Crystal; Symmetry; Case; Theory; Volume [Å³ per atom]; experimental value
La2NiC; Cmcm; -; LDA; 20.1; -
PtTi2Se6; C2/m; -; r2SCAN+rVV10; 22.6; -
ordered NbNiSi0.25Ge0.75; I4mm; -; GGA-PBEsol; 13.9; -
TaSSe; R3m; -; rev-vdW-DF2; 20.7; -
Mg3La4Ge; P4/mmm; +1.5% (110) biaxial strain; PET-OMAD-S (machine-learned potential); 29.2; -
LuRhAu2; P4/mmm; -; PET-OMat-S (machine-learned potential); 17.8; -
Cs3Pb2I7; I4/mmm; -; r2SCAN+rVV10; 50.9; -
Na2AgTlCl6; R3; -; HISS; 25.3; -
CsYScI6; C2; -; r2SCAN+rVV10; 47.7; -
SrBi2O6; P63/mcm; -; r²SCAN; 16.2; SrBi2O6 (P-31m): volume 15.77 Å³/atom (diffraction)
HfZr2Rh; P4/mmm; -; SevenNet-0 (machine-learned potential); 20.4; -
ZrMnFe4; F-43m; -; r²SCAN; 13.8; -